Computed values

r²SCAN+U+rVV10 predicts that TlCr₂Cl₆ [No. 11] has an energy above hull of 54 meV/atom, a states at Fermi level of 0.29 per eV per atom, an unenhanced Sommerfeld coefficient of 6.21 mJ/(mol K²), a density of 3.62 g/cm³ and a formation energy with spin-orbit coupling of -1.287 eV/atom.
DFT (r2SCAN) predicts that Sc₅In₂Bi [No. 140] has an energy above hull of 61 meV/atom, a cohesive energy of 3.91 eV/atom, a states at Fermi level of 0.69 per eV per atom, an unenhanced Sommerfeld coefficient of 13.04 mJ/(mol K²), a density of 5.78 g/cm³ and a formation energy with spin-orbit coupling of -0.502 eV/atom.
DFT (r2SCAN) gives CaLa₇Y₄ [No. 2] an energy above hull of 22 meV/atom, a cohesive energy of 3.82 eV/atom, a states at Fermi level of 1.05 per eV per atom, an unenhanced Sommerfeld coefficient of 29.9 mJ/(mol K²) and a density of 5.08 g/cm³.
DFT (r2SCAN) gives Y5Sn2Ge2 [Cmce] an energy above hull of 18 meV/atom, a cohesive energy of 4.81 eV/atom, a states at Fermi level of 0.36 per eV per atom, an unenhanced Sommerfeld coefficient of 7.74 mJ/(mol K²), a density of 5.73 g/cm³ and a formation energy with spin-orbit coupling of -0.933 eV/atom.
DFT (r2SCAN) predicts that ScPd₉Ag₂ [No. 123] has an energy above hull of 21 meV/atom, a cohesive energy of 4.20 eV/atom, a states at Fermi level of 0.85 per eV per atom, an unenhanced Sommerfeld coefficient of 24.1 mJ/(mol K²) and a density of 10.86 g/cm³.
DFT (r2SCAN) predicts that CuNiIrS₄ [No. 74] has an energy above hull of 0.0 meV/atom, a cohesive energy of 4.41 eV/atom, a states at Fermi level of 0.29 per eV per atom, an unenhanced Sommerfeld coefficient of 4.76 mJ/(mol K²), a density of 6.43 g/cm³ and a formation energy with spin-orbit coupling of -0.480 eV/atom.
DFT (r2SCAN) predicts that HfPd₂Si₂ [No. 139] has an energy above hull of 81 meV/atom, a cohesive energy of 5.49 eV/atom, a states at Fermi level of 0.42 per eV per atom, an unenhanced Sommerfeld coefficient of 5.00 mJ/(mol K²), a density of 9.52 g/cm³ and a formation energy with spin-orbit coupling of -0.706 eV/atom.
r²SCAN+rVV10 gives Ce₃TcI₃ [No. 11] an energy above hull of 0.0 meV/atom, a cohesive energy of 4.48 eV/atom, a states at Fermi level of 0.70 per eV per atom, an unenhanced Sommerfeld coefficient of 11.48 mJ/(mol K²), a density of 6.09 g/cm³ and a formation energy with spin-orbit coupling of -1.029 eV/atom.
DFT (r2SCAN) gives Sr₂Pd₄BiSb₃ [No. 115] an energy above hull of 0.0 meV/atom, a cohesive energy of 3.78 eV/atom, a states at Fermi level of 0.39 per eV per atom, an unenhanced Sommerfeld coefficient of 9.2 mJ/(mol K²), a density of 8.15 g/cm³ and a formation energy with spin-orbit coupling of -0.774 eV/atom.
r²SCAN+rVV10 gives BaAgBi₂ [No. 129] an energy above hull of 80 meV/atom, a cohesive energy of 3.16 eV/atom, a states at Fermi level of 0.60 per eV per atom, an unenhanced Sommerfeld coefficient of 5.64 mJ/(mol K²), a density of 8.60 g/cm³ and a formation energy with spin-orbit coupling of -0.577 eV/atom.
DFT (r2SCAN) predicts that MgNi2Si2 [I4/mmm] has an energy above hull of 52 meV/atom, a cohesive energy of 4.47 eV/atom, a states at Fermi level of 0.47 per eV per atom, an unenhanced Sommerfeld coefficient of 5.55 mJ/(mol K²) and a density of 4.75 g/cm³.
DFT (r2SCAN) predicts that Ti₆CuGa [No. 123] has an energy above hull of 53 meV/atom, a cohesive energy of 4.52 eV/atom, a states at Fermi level of 0.89 per eV per atom, an unenhanced Sommerfeld coefficient of 16.88 mJ/(mol K²) and a density of 5.49 g/cm³.
DFT (r2SCAN) predicts that Ti₃Zn₂Ga [No. 123] has an energy above hull of 32 meV/atom, a cohesive energy of 3.65 eV/atom, a states at Fermi level of 0.41 per eV per atom, an unenhanced Sommerfeld coefficient of 5.82 mJ/(mol K²) and a density of 6.18 g/cm³.
DFT (r2SCAN) gives La₂AgZn [No. 25] an energy above hull of 7 meV/atom, a cohesive energy of 3.34 eV/atom, a states at Fermi level of 0.68 per eV per atom, an unenhanced Sommerfeld coefficient of 6.36 mJ/(mol K²) and a density of 7.09 g/cm³.
r²SCAN+rVV10 gives La₃Sb₃N [No. 12] an energy above hull of 43 meV/atom, a cohesive energy of 5.02 eV/atom, a states at Fermi level of 0.29 per eV per atom, an unenhanced Sommerfeld coefficient of 4.83 mJ/(mol K²), a density of 6.49 g/cm³ and a formation energy with spin-orbit coupling of -1.326 eV/atom.
DFT (r2SCAN) gives Sc₆ZrIn₃ [No. 11] an energy above hull of 91 meV/atom, a cohesive energy of 4.04 eV/atom, a states at Fermi level of 0.82 per eV per atom, an unenhanced Sommerfeld coefficient of 19.3 mJ/(mol K²) and a density of 5.06 g/cm³.
DFT (r2SCAN) predicts that MgZrAg₂ [No. 123] has an energy above hull of 61 meV/atom, a cohesive energy of 3.39 eV/atom, a states at Fermi level of 0.56 per eV per atom, an unenhanced Sommerfeld coefficient of 5.28 mJ/(mol K²) and a density of 7.22 g/cm³.
DFT (r2SCAN) gives SmFe4P12 [Im-3] an energy above hull of 17 meV/atom, a states at Fermi level of 0.37 per eV per atom, an unenhanced Sommerfeld coefficient of 15.0 mJ/(mol K²) and a density of 5.27 g/cm³. In experiments on it, the Sommerfeld coefficient is 371 mJ/(mol K²).
DFT (r2SCAN) predicts that InRhSbO₆ [No. 163] has an energy above hull of 79 meV/atom, a cohesive energy of 4.44 eV/atom, a states at Fermi level of 0.32 per eV per atom, an unenhanced Sommerfeld coefficient of 6.84 mJ/(mol K²), a density of 6.84 g/cm³ and a formation energy with spin-orbit coupling of -1.384 eV/atom.
DFT (r2SCAN) gives AuSn₂ [No. 58] an energy above hull of 0.0 meV/atom, a cohesive energy of 3.41 eV/atom, a states at Fermi level of 0.31 per eV per atom, an unenhanced Sommerfeld coefficient of 2.22 mJ/(mol K²), a density of 9.50 g/cm³ and a formation energy with spin-orbit coupling of -0.113 eV/atom. In the lab, AuSn2 (Pbca) shows a formation enthalpy of -42.5 kJ/mol (by solution calorimetry). In the lab, AuSn2 (ε, orthorhombic, Pbca) shows a density of 10.07 g/cm³.
DFT (r2SCAN) predicts that ordered Zr₂CTe₀.₅Se₀.₅ [No. 187] has an energy above hull of 5 meV/atom, a cohesive energy of 6.56 eV/atom, a states at Fermi level of 0.20 per eV per atom, an unenhanced Sommerfeld coefficient of 1.84 mJ/(mol K²), a density of 7.12 g/cm³ and a formation energy with spin-orbit coupling of -1.214 eV/atom.
DFT (r2SCAN) gives Ni₃CoS₄ [No. 215] an energy above hull of 80 meV/atom, a cohesive energy of 4.23 eV/atom, a states at Fermi level of 0.62 per eV per atom, an unenhanced Sommerfeld coefficient of 11.60 mJ/(mol K²) and a density of 4.59 g/cm³.
DFT (r2SCAN) gives FePtCu2 [I4/mmm] an energy above hull of 54 meV/atom, a cohesive energy of 4.66 eV/atom, a states at Fermi level of 0.34 per eV per atom, an unenhanced Sommerfeld coefficient of 3.24 mJ/(mol K²), a density of 12.26 g/cm³ and a formation energy with spin-orbit coupling of -0.115 eV/atom.
DFT (r2SCAN) gives La₂CuAg₂ [No. 38] an energy above hull of 33 meV/atom, a cohesive energy of 3.72 eV/atom, a states at Fermi level of 0.64 per eV per atom, an unenhanced Sommerfeld coefficient of 7.55 mJ/(mol K²) and a density of 7.51 g/cm³.
DFT (r2SCAN) gives RaGa₂ [No. 191] an energy above hull of 0.0 meV/atom, a cohesive energy of 2.84 eV/atom, a states at Fermi level of 0.61 per eV per atom, an unenhanced Sommerfeld coefficient of 4.29 mJ/(mol K²), a density of 6.62 g/cm³ and a formation energy with spin-orbit coupling of -0.472 eV/atom.
DFT (r2SCAN) gives Sc4RuTe [P21/m] an energy above hull of 100 meV/atom, a cohesive energy of 4.73 eV/atom, a states at Fermi level of 0.75 per eV per atom, an unenhanced Sommerfeld coefficient of 10.56 mJ/(mol K²), a density of 5.12 g/cm³ and a formation energy with spin-orbit coupling of -0.617 eV/atom.
DFT (r2SCAN) predicts that ScZr2 [C2/m] has an energy above hull of 18 meV/atom, a cohesive energy of 5.13 eV/atom, a states at Fermi level of 0.99 per eV per atom, an unenhanced Sommerfeld coefficient of 6.99 mJ/(mol K²) and a density of 5.31 g/cm³.
DFT (r2SCAN) gives ordered Zr₂.₅Ti₀.₅Zn₂ [No. 123] an energy above hull of 12 meV/atom, a cohesive energy of 4.15 eV/atom, a states at Fermi level of 0.56 per eV per atom, an unenhanced Sommerfeld coefficient of 6.65 mJ/(mol K²) and a density of 6.73 g/cm³.
DFT (r2SCAN) predicts that Ba2Pd6GaSi [C2/m] has an energy above hull of 23 meV/atom, a cohesive energy of 4.31 eV/atom, a states at Fermi level of 0.36 per eV per atom, an unenhanced Sommerfeld coefficient of 8.4 mJ/(mol K²) and a density of 7.84 g/cm³.
DFT (r2SCAN) gives YRuRh2B [P4/mmm] an energy above hull of 46 meV/atom, a cohesive energy of 6.14 eV/atom, a states at Fermi level of 0.53 per eV per atom, an unenhanced Sommerfeld coefficient of 6.25 mJ/(mol K²) and a density of 9.28 g/cm³.
r²SCAN+U predicts that Ac₂CuNiO₆ [No. 225] has an energy above hull of 24 meV/atom, a states at Fermi level of 0.19 per eV per atom, an unenhanced Sommerfeld coefficient of 4.4 mJ/(mol K²), a density of 9.35 g/cm³ and a formation energy with spin-orbit coupling of -2.394 eV/atom.
DFT (r2SCAN) gives Rh2AsO6 [P42/mnm] an energy above hull of 0.0 meV/atom, a cohesive energy of 4.48 eV/atom, a states at Fermi level of 0.21 per eV per atom, an unenhanced Sommerfeld coefficient of 4.41 mJ/(mol K²) and a density of 6.94 g/cm³.